When zinc blende Si₀.₅Ge₀.₅ (uniaxial [110] strain of +1.5%) is calculated with SevenNet-l3i5 (machine-learned potential) (remark: without LO-TO splitting), the ω_max(Γ) is 337 cm^-1. Experiment gives Si0.5Ge0.5 (diamond-type random alloy, Fd-3m) a highest zone-centre phonon of 490 cm⁻¹ (film, 300 K, Raman scattering). We ran r2SCAN on AlSiP in R3m (remark: without LO-TO splitting) and found that its ω_max(Γ) is 500 cm^-1. When Cs₂LiTlCl₆ in Fm3̄m is calculated with r2SCAN+rVV10 (remark: without LO-TO splitting), the ω_max(Γ) is 274 cm^-1. We ran PET-OMAD-S (machine-learned potential) on Co2NiCu3Sn6 in R-3 (at 12 GPa) (remark: without LO-TO splitting) and found that its ω_max(Γ) is 303 cm^-1. When GaBP2 in P-4m2 is calculated with PBEsol (remark: without LO-TO splitting), the ω_max(Γ) is 676 cm^-1. We ran r2SCAN on BeMg₄Se₃Te₂ in Imm2 (remark: without LO-TO splitting) and found that its ω_max(Γ) is 456 cm^-1. When AlTi₄N₃ in P6₃/mmc is calculated with PBEsol (remark: without LO-TO splitting), the ω_max(Γ) is 621 cm^-1. When AlTi4N3 (P63/mmc) is measured, the highest zone-centre phonon is 592 cm⁻¹ (300 K, Raman scattering). When Ba₂AlBiO₆ in Fm3̄m is calculated with SevenNet-0 (machine-learned potential) (remark: without LO-TO splitting), the ω_max(Γ) is 565 cm^-1. When Tb₂Pd₂Pb in P4/mbm is calculated with r2SCAN (remark: without LO-TO splitting), the ω_max(Γ) is 164 cm^-1. When Sc4Ru3Ga in R-3m is calculated with PBEsol (remark: without LO-TO splitting), the ω_max(Γ) is 270 cm^-1. When PbSe₂O₅ in P2₁/c is calculated with r2SCAN (remark: without LO-TO splitting), the ω_max(Γ) is 864 cm^-1. When Bi₂O₂(SeO₄) in Ccce is calculated with r2SCAN (remark: without LO-TO splitting), the ω_max(Γ) is 859 cm^-1. When Ba2OTe in P4/nmm is calculated with r2SCAN+rVV10 (remark: without LO-TO splitting), the ω_max(Γ) is 379 cm^-1. We ran SevenNet-0 (machine-learned potential) on CaPdO₃ in P6₃22 (remark: without LO-TO splitting) and found that its ω_max(Γ) is 597 cm^-1. We ran r2SCAN+U on spinel CoCr2O4 in Fd-3m (remark: without LO-TO splitting) and found that its ω_max(Γ) is 686 cm^-1. As measured, CoCr2O4 (Fd-3m) has a highest zone-centre phonon of 688 cm⁻¹ (at 300 K, by Raman spectroscopy). When LaBiO₂Se in P2₁/m is calculated with r2SCAN (remark: without LO-TO splitting), the ω_max(Γ) is 432 cm^-1. We ran r2SCAN on Hf₃InN in Pm3̄m (constrained to the Ti₃InN lattice) (remark: without LO-TO splitting) and found that its ω_max(Γ) is 665 cm^-1. When Cd5Hg2S6Se in Imm2 (+1% uniaxial strain along [100]) is calculated with Stillinger-Weber (force field) (remark: without LO-TO splitting), the ω_max(Γ) is 380 cm^-1. We ran r2SCAN+rVV10 on Sr₃Ca₃As₄P₂ in P6̄2m (remark: without LO-TO splitting) and found that its ω_max(Γ) is 355 cm^-1. We ran r2SCAN+rVV10 on Cs2PaI5Cl in I4mm (remark: has imaginary modes; without LO-TO splitting) and found that its ω_max(Γ) is 279 cm^-1. We ran r2SCAN on Ti₂RhAl₃ in P3m1 (remark: without LO-TO splitting) and found that its ω_max(Γ) is 349 cm^-1. When Ga₃BiSe₄Te₂ in Cm (constrained to the BiSb₃Se₄Te₂ lattice) is calculated with rVV10 (remark: without LO-TO splitting), the ω_max(Γ) is 227 cm^-1. We ran r2SCAN on TiCuB in Cmcm ((001)-plane biaxial strain: -2.25%, cell clamped out of plane) (remark: without LO-TO splitting) and found that its ω_max(Γ) is 878 cm^-1. When Y₄Ti₂Nb₂O₁₅ in Imm2 is calculated with r2SCAN (remark: has imaginary modes; without LO-TO splitting), the ω_max(Γ) is 755 cm^-1.